Simulation summary

monoclinic In₂BiSbSe₄ (#10) (-1.6% biaxial strain in the (001) plane) was studied in DFT (r2SCAN) (remark: without LO-TO splitting), where its highest phonon wavenumber at q = 0 (without LO–TO splitting) equals 140 cm-1.

orthorhombic TiSi₃C₄ (#25) (+1% biaxial strain in the (001) plane) was studied in r2SCAN+D3(BJ)-ATM (remark: without LO-TO splitting), where its highest phonon wavenumber at q = 0 (without LO–TO splitting) equals 846 cm-1.

trigonal In₅AlAs₂Sb₄ (#156) was studied in DFT-PBEsol (remark: without LO-TO splitting), where its highest phonon wavenumber at q = 0 (without LO–TO splitting) equals 334 cm-1.

Within PET-OMat-S (machine-learned potential), Nb3MoRu2 (P4/mmm) (remark: without LO-TO splitting) is found to have a highest phonon wavenumber at q = 0 (without LO–TO splitting) of 238 cm-1.

Within r2SCAN+rVV10, trigonal WSnS₂Se₂ (#164) (remark: without LO-TO splitting) is found to have a highest phonon wavenumber at q = 0 (without LO–TO splitting) of 377 cm-1.

tetragonal LaCo₂As₂ (#139) was studied in DFT (r2SCAN) (remark: without LO-TO splitting), where its highest phonon wavenumber at q = 0 (without LO–TO splitting) equals 272 cm-1.

Within DFT (r2SCAN), trigonal BaMgMo₂O₈ (#164) (remark: without LO-TO splitting) is found to have a highest phonon wavenumber at q = 0 (without LO–TO splitting) of 967 cm-1.

L21 Co₂FeAl (-3.6% uniaxial strain along [001]) was studied in SevenNet-l3i5 (machine-learned potential) (remark: without LO-TO splitting), where its highest phonon wavenumber at q = 0 (without LO–TO splitting) equals 284 cm-1.

Within hybrid DFT (HSE06), L10 FePt (#123) (remark: without LO-TO splitting) is found to have a highest phonon wavenumber at q = 0 (without LO–TO splitting) of 239 cm-1.

tetragonal BaGa₂Sb (#99) was studied in hybrid DFT (HSE06) (remark: without LO-TO splitting), where its highest phonon wavenumber at q = 0 (without LO–TO splitting) equals 167 cm-1.

Within DFT-PBEsol, orthorhombic Sc₃AuGa₂AlGe₂ (#38) (remark: without LO-TO splitting) is found to have a highest phonon wavenumber at q = 0 (without LO–TO splitting) of 325 cm-1.

Measurements on BaTiO3 (tetragonal perovskite, P4mm) find a highest zone-centre phonon of 520 cm⁻¹ (powder, 300 K, Raman spectroscopy). trigonal BaTiO₃ (#164) was studied in DFT (r2SCAN) (remark: has imaginary modes; without LO-TO splitting), where its highest phonon wavenumber at q = 0 (without LO–TO splitting) equals 764 cm-1.